Simulation summary

GeMg4Pd2Si in P-6m2, No. 187 by r2SCAN -> free-carrier plasma frequency 4.74 eV, v_F,rms 7.21 ×10⁵ m/s, ρλ 18.0 ×10⁻¹⁶ Ω m², minimum plasma frequency 2.74 eV, largest principal value of ω_p 5.47 eV, ρλ product along the best axis 14.2 ×10⁻¹⁶ Ω m²
NbCr3C4 in Pm-3m by r2SCAN+SOC -> magnetization M 0.80 μB/atom
CuAuSn in I4/mmm, +3% biaxial strain in the (001) plane, other dimensions held by r2SCAN -> DOS within ~0.2 eV of E_F 0.311 states/eV per atom, strain energy E_s 18.45 meV/atom, ⟨σ_∥⟩ (tension positive) 5.039 GPa
NaTl-type CdLi in Fd-3m, No. 227 by r2SCAN -> real permittivity ε′ at 633 nm -12, imaginary permittivity ε″ at 633 nm 2.4
Ge3Sn4 in R3c by AM05 (remark: doubtful: it includes the strain energy of another functional's geometry) -> total energy with respect to the P-3m1 structure 20.80 meV/atom
barium yttrium oxide (BaY2O4) in Pnma, No. 62, self-trapped hole (STH) by r2SCAN -> polaron self-trapping energy 0.46 eV, E_t − E_v 1.60 eV, energy cost of the lattice distortion 1.14 eV, barrier height for site-to-site hopping 0.06 eV
SrRuO3 in Cm by r2SCAN -> largest on-site spin moment (sphere-integrated) 0.91 μ_B; vs experimental value: SrRuO3 (Pnma): ordered moment 1.4 μB (for Ru, neutron powder diffraction)
stibnite Sb2S3 in Pnma, +2% uniaxial strain along [001], other dimensions held by HSE06+D3 -> calculated E_g 1.90 eV; vs experimental value: unstrained Sb2S3 (antimonite, Pnma): band gap 1.7 eV
F4MgSn in C2/c, No. 15 by r2SCAN -> E above hull 133 meV/atom, atomisation energy per atom 4.40 eV atom⁻¹, density 4.37 g/cc, heat of formation with spin-orbit effects included -2.981 eV atom⁻¹
PbFCl-type zirconium oxysulfide by PBEsol -> average volume per atom 13.4 Å^3/atom; vs experimental value: ZrOS (P213): volume 15.40 Å³/atom (diffraction)
film of Ni3Si on GaN(000-1) by r2SCAN with HSE06 band edges (remark: this method failed its lab check) -> electron Schottky barrier 0.33 eV, hole Schottky barrier 2.83 eV
B1 aluminum nitride, Ni_Al by r2SCAN with HSE06 band edges -> E_ZPL (electron capture, initial charge 0) 4.52 eV, lattice reorganization energy λ (e⁻ capture, initial q = 0) 0.80 eV, mean phonon energy E_ph for capture of an electron by the 0 charge state 90 meV, lower bound on the HR factor for electron capture at charge 0 8.9, classical nonradiative multiphonon (NMP) barrier for electron capture in charge state 0 4.31 eV, peak emission energy E_em for electron capture at charge 0 (if radiative) 3.72 eV
GeNSc3 in P4/mbm, No. 127 by r2SCAN -> average frequency weighted by the Sc partial VDOS 217 cm^-1, average frequency weighted by the Ge partial VDOS 140 cm^-1, average frequency weighted by the N partial VDOS 456 cm^-1
Mg6SeS5 in C2/m, holes by r2SCAN + spin-orbit coupling -> Seebeck coefficient at room temperature and a carrier concentration of 1e+18 cm⁻³ 598 μV/K, Seebeck coefficient at room temperature and a carrier concentration of 1e+19 cm⁻³ 402 μV/K, Seebeck coefficient at room temperature and a carrier concentration of 1e+20 cm⁻³ 221 μV/K, Seebeck coefficient at room temperature and a carrier concentration of 1e+21 cm⁻³ 91 μV/K
Ba2In4IrRh in Amm2, No. 38 by r2SCAN -> minimum rhodium–indium bond distance d_min 2.79 angstrom, minimum iridium–indium bond distance d_min 2.80 angstrom, minimum barium–rhodium bond distance d_min 3.07 angstrom, minimum barium–iridium bond distance d_min 3.12 angstrom
NiO6PdY2 in C2/m, No. 12 by HSE06 -> calculated E_g 2.93 eV
AgSbSe2 in R-3m by r2SCAN -> formation energy -0.21 eV atom⁻¹; vs experimental value: AgSbSe2 (Fm-3m): formation enthalpy -91 kJ/mol, or -0.236 eV/atom (298 K, EMF)
InPd4Sb12 in Im-3, No. 204 by r2SCAN+rVV10 -> density of states at the Fermi level 0.54 per eV per atom
BaAu2SnS4 in C2221, electrons by r2SCAN + spin-orbit coupling (remark: The undoped crystal's own electrons and holes change the coefficient by 10 μV/K or more up to 10¹⁸ per cm³ at 900 K, and the second set's often at heavier doping and lower temperature too. Those values hang on the gap, and on giving electrons and holes the same relaxation time. r2SCAN usually makes a gap too narrow. HSE06 gives these bands a gap of 1.40 eV) -> maximum PF/τ at room temperature 2.5 ×10¹⁰ W/(m K² s), maximum PF/τ at 600 K 6.6 ×10¹⁰ W/(m K² s), maximum PF/τ at 900 K 11 ×10¹⁰ W/(m K² s)
vanadium tetraphosphide (VP4) in C2/c, No. 15 by mBEEF -> DOS within ~0.4 eV of E_F 0.452 states/eV per atom
ClH2LuO2 in Pnma, No. 62, T/K = 300 by r2SCAN+rVV10 -> lattice contribution to the thermal conductivity 5.4 W/mK, lattice thermal conductivity κ_pure of isotopically pure material 5.5 W/mK, κ_L at 100 nm grain size 3.8 W/mK, lattice thermal diffusivity α_L 2.2 mm²/s, constant-volume volumetric heat capacity ρc_v 2.42 MJ/(m³ K)
K3WO5 in C2/c by r2SCAN+U -> density 3.84 g/cc, signed distance to the hull of all other phases (positive above) 107 meV/atom
MgO4SrZn2 in Pmn21, No. 31 by r2SCAN -> magnetization M 0.00 μB/atom
In6O12W in R-3, No. 148, (10-11) surface plane, top layer InO2, then In, from the bulk band edges by HSE06 -> surface EA 4.23 eV